With the RPA on the volume (on r2SCAN's orbitals), we obtain for O4Rb2W (C2/m, #12) a volume in the random-phase approximation of 19.81 Å3/atom. Experimentally, it has a volume of 20.38 Å³/atom (diffraction).
Calculations on Cd2HgMgS4 (I-42m, #121) with the RPA on the volume (on r2SCAN's orbitals) yield a volume in the random-phase approximation of 24.46 Å3/atom.